Computed values

formula; symmetry; theory; result; lab value
Ba1 Cu2 Ge1 Se4; P3_121; r2SCAN+rVV10; "shear elastic modulus 27.2 GPa; elastic modulus (E) 69.8 GPa; negative ratio of transverse to axial strain 0.28; crystallographic density D_x 5.51 g/cm³; modulus of hydrostatic compression 53.5 GPa; universal anisotropy index A^U 0.00"; Ba1 Cu2 Ge1 Se4 (trigonal, P31): density 5.451 g/cm³ (from X-ray cell)
Mg3 Pt4 Sn1; I4/mmm; r2SCAN; "shear elastic modulus 65.1 GPa; elastic modulus (E) 170 GPa; negative ratio of transverse to axial strain 0.31; crystallographic density D_x 12.6 g/cm³; modulus of hydrostatic compression 147 GPa; universal anisotropy index A^U 0.50"; -
Cs1 Nd1 O2; P6_3/mmc; r2SCAN; "shear elastic modulus 36.7 GPa; elastic modulus (E) 95.0 GPa; negative ratio of transverse to axial strain 0.29; crystallographic density D_x 6.34 g/cm³; modulus of hydrostatic compression 75.0 GPa; universal anisotropy index A^U 1.6"; Cs1 Nd1 O2 (β-RbScO2 type, P-6m2): density 6.28 g/cm³ (powder)
O9 Ta2 Th2; C222_1; r2SCAN; "shear elastic modulus 78.8 GPa; elastic modulus (E) 208 GPa; negative ratio of transverse to axial strain 0.32; crystallographic density D_x 9.60 g/cm³; modulus of hydrostatic compression 190 GPa; universal anisotropy index A^U 0.41"; -
Ag2 Cd1 Ge1 Se2 Te2; Fmm2; r2SCAN+rVV10; "shear elastic modulus 12.6 GPa; elastic modulus (E) 34.8 GPa; negative ratio of transverse to axial strain 0.38; crystallographic density D_x 5.88 g/cm³; modulus of hydrostatic compression 48.3 GPa; universal anisotropy index A^U 0.71"; -
Ba2 Cl1 N1; R-3m; r2SCAN+rVV10; "shear elastic modulus 21 GPa; elastic modulus (E) 55 GPa"; -
Al1 H5 Mg1; C222_1; r2SCAN; "shear elastic modulus 38 GPa; elastic modulus (E) 91 GPa"; -
LiMgIn; P3m1; r2SCAN; "shear elastic modulus 16 GPa; elastic modulus (E) 43 GPa"; -
half-Heusler NbRuSb; F-43m; r2SCAN; "shear elastic modulus 73 GPa; elastic modulus (E) 194 GPa"; -
Au5 Pd5 Sc2; C2/m; r2SCAN; "shear elastic modulus 46.7 GPa; elastic modulus (E) 127 GPa; negative ratio of transverse to axial strain 0.36; crystallographic density D_x 13.5 g/cm³; modulus of hydrostatic compression 154 GPa; universal anisotropy index A^U 0.72"; -
CsCl-type CsF; Pm-3m; r2SCAN; "shear elastic modulus 11.5 GPa; elastic modulus (E) 30.7 GPa; negative ratio of transverse to axial strain 0.34; crystallographic density D_x 5.25 g/cm³; modulus of hydrostatic compression 31.4 GPa; universal anisotropy index A^U 11"; "CsF (B1, Fm-3m): density 4.5 g/cm³; CsF (Fm-3m): Poisson's ratio 0.318 (Voigt-Reuss-Hill average of Haussühl's measured elastic constants), bulk modulus 25 GPa (295 K, average of room-temperature measurements in Landolt-Börnstein); CsF (NaCl structure, Fm-3m): shear modulus 9.61 GPa (polycrystal, 298 K, Voigt-Reuss-Hill average of single-crystal constants, from single-crystal elastic constants), Young's modulus 25.41 GPa (polycrystal, 298 K, Voigt-Reuss-Hill average of single-crystal constants, from single-crystal elastic constants)"
Ni3 P2 Se8; P-3m1; r2SCAN+rVV10; "shear elastic modulus 10.1 GPa; elastic modulus (E) 26.2 GPa; negative ratio of transverse to axial strain 0.29; crystallographic density D_x 4.69 g/cm³; modulus of hydrostatic compression 20.5 GPa; universal anisotropy index A^U 2.7"; -
Hf4AlC3; P63/mmc; r2SCAN; "shear elastic modulus 144 GPa; elastic modulus (E) 340 GPa"; -
Be8 C5 Si1; I-4m2; r2SCAN; "shear elastic modulus 235 GPa; elastic modulus (E) 512 GPa"; -
Ca1 Mn4 O12 Tb3; Pm; r2SCAN; "shear elastic modulus 78 GPa; elastic modulus (E) 206 GPa"; -
ScRuPdAl; F-43m; r2SCAN; "shear elastic modulus 83.5 GPa; elastic modulus (E) 215 GPa; negative ratio of transverse to axial strain 0.29; crystallographic density D_x 7.67 g/cm³; modulus of hydrostatic compression 167 GPa; universal anisotropy index A^U 0.00"; -